Simulation summary

We ran DFT-HSE06 on Cu1 Ru3 Y2 (No. 166) and found that its calculated bandgap energy is 0.00 eV.
When C2 Hf2 Nb1 (No. 166) is calculated with PBEsol+DMFT, the calculated bandgap energy is 0.00 eV.
When Al1 O3 Sb1 (No. 19) is calculated with DFT-HSE06, the calculated bandgap energy is 5.19 eV.
When ordered Mg0.25Zn0.25Cd0.5Te (No. 8) (biaxially strained by +1.5% in the (010) plane) is calculated with evGW0@PBEsol, the calculated bandgap energy is 1.80 eV.
We ran DFT-PBEsol on ZnSiN2 (R3m) (+4.5% shear strain between [1-100] and [0001]) and found that its calculated bandgap energy is 0.71 eV.
When Ag1 F6 Rb2 Rh1 (No. 225) is calculated with DFT-HSE06, the calculated bandgap energy is 3.82 eV.
When F4 H7 N2 Sc1 (No. 5) is calculated with r2SCAN+rVV10, the calculated bandgap energy is 6.13 eV.
When C10H16Cl5Cu3N4Se2 (No. 15) is calculated with DFT-HSE06, the calculated bandgap energy is 1.68 eV.
We ran DFT-HSE06 on ZrGeCl6 (C2/m) and found that its calculated bandgap energy is 3.25 eV.
When B3 Re1 U1 (No. 194) (uniaxial [11-20] strain of +2.4%, laterally clamped) is calculated with DFT-HSE06, the calculated bandgap energy is 0.00 eV.
We ran DFT-HSE06 on Re1 Sn4 Ta3 W4 (No. 38) and found that its calculated bandgap energy is 0.00 eV.
When O6 Rb1 Se2 Y1 (No. 62) is calculated with DFT-HSE06, the calculated bandgap energy is 5.74 eV.
We ran r2SCAN+D3(BJ) on urea (CH4N2O) (P = 3 GPa) and found that its calculated bandgap energy is 5.78 eV. In the lab, CH4N2O (P-421m) at ambient pressure shows an optical gap of 6.18 eV (optical data).
When Ag1 Cl8 Na2 Pa1 (No. 10) is calculated with DFT-HSE06, the calculated bandgap energy is 2.07 eV.
We ran DFT-HSE06 on NaCaIrH6 (F-43m) and found that its calculated bandgap energy is 4.82 eV.
When Ni4 Zn2 Zr3 (No. 12) is calculated with DFT-HSE06, the calculated bandgap energy is 0.00 eV.
When Cd1 Ge1 Se1 (No. 156) is calculated with DFT (LDA), the calculated bandgap energy is 0.00 eV.
When Cd4 Pb1 Se5 (No. 44) is calculated with revM06, the calculated bandgap energy is 3.25 eV.
We ran DFT-HSE06 on La4 O22 Si4 V5 (No. 2) and found that its calculated bandgap energy is 1.28 eV.
We ran DFT-r2SCAN on SrAlTaO5 (C2/c) and found that its calculated bandgap energy is 4.44 eV.
We ran DFT-PBEsol on CdSeO4 (Cmcm) and found that its calculated bandgap energy is 1.87 eV.
We ran DFT-HSE06 on Cu2 Gd1 O4 (No. 15) and found that its calculated bandgap energy is 1.83 eV.
When Cr3Si-type V3Ge is calculated with HSEsol, the calculated bandgap energy is 0.00 eV. Experimentally, it has a band gap of 0 eV (A15, a metal, no gap).
We ran evGW0@PBEsol on Bi2 O6 Sr1 (No. 162) (uniaxial [11-20] strain of +3%, laterally clamped) and found that its calculated bandgap energy is 2.56 eV. Experiment gives unstrained Bi2 O6 Sr1 (P-31m) an optical gap of 1.93 eV (diffuse reflectance).
When Li2 S3 U1 (No. 12) is calculated with PBEsol+U, the calculated bandgap energy is 0.00 eV.
We ran optB88-vdW on rutile MgF2 and found that its calculated bandgap energy is 6.88 eV. When MgF2 (P42/mnm) is measured, the band gap is 12.4 eV (reflectance).
We ran DFT-HSE06 on Bi2 O7 Si2 (No. 12) and found that its calculated bandgap energy is 3.48 eV.
We ran SCAN on Al1 Co2 Hf2 Ir2 Sn1 (No. 115) and found that its calculated bandgap energy is 0.00 eV.
When Bi3InSe6 (R3m) is calculated with DD-r2SCANH+SOC (remark: doubtful: the k-points may have missed a band edge, or a crossing of bands), the calculated bandgap energy is 0.43 eV. Experiment gives Bi1.5In0.5Se3 (alloy, R-3m) a band gap of 0.6 eV (film, optical).
We ran HSE06+D3 on AlSbSe (P21/m) and found that its calculated bandgap energy is 1.89 eV.
We ran DFT-HSE06 on C13H12ClNO (No. 2) and found that its calculated bandgap energy is 4.39 eV.
We ran evGW0@r2SCAN on Br3 C2 N1 (No. 36) (P = 3 GPa) and found that its calculated bandgap energy is 5.45 eV.